Computed values

CaCrO$_2$ (space group P4/mmm) / r2SCAN linear response, Monte Carlo / T_N (linear response) 762 K
Ba$_3$TiTc$_2$O$_9$ (space group P4/mmm) / r2SCAN linear response, Monte Carlo / T_N (linear response) 660 K
SrLaCuCoO$_5$ (space group P4mm) / r2SCAN linear response, Monte Carlo / T_N (linear response) 480 K
KNiBrCl$_2$ (space group P4/mmm) / r2SCAN linear response, Monte Carlo / T_N (linear response) 490 K
PtRuF$_6$ (space group R$\bar{3}$) / r2SCAN linear response, Monte Carlo / T_N (linear response) 252 K
LaAc$_3$Fe$_4$O$_{12}$ (space group P4$_2$/nmc) / r2SCAN linear response, Monte Carlo / T_N (linear response) 691 K
Na4Fe2BeAs4 (space group I-42m), transition: Néel / r2SCAN linear response, Monte Carlo / T_N (linear response) 684 K
CsCoO$_2$ (space group Fdd2), transition: Néel / r2SCAN linear response, Monte Carlo / T_N (linear response) 753 K; vs lab value: CsCoO2 (Cmce): Néel temperature = 423.7 K (by muon-spin relaxation)
orthorhombic perovskite NaNiF$_3$ / r2SCAN linear response, Monte Carlo / T_N (linear response) 171 K; vs lab value: Néel temperature = 156 K (orthorhombic distorted perovskite)
NaLiCrAs (space group P4/nmm) / r2SCAN linear response, Monte Carlo / T_N (linear response) 593 K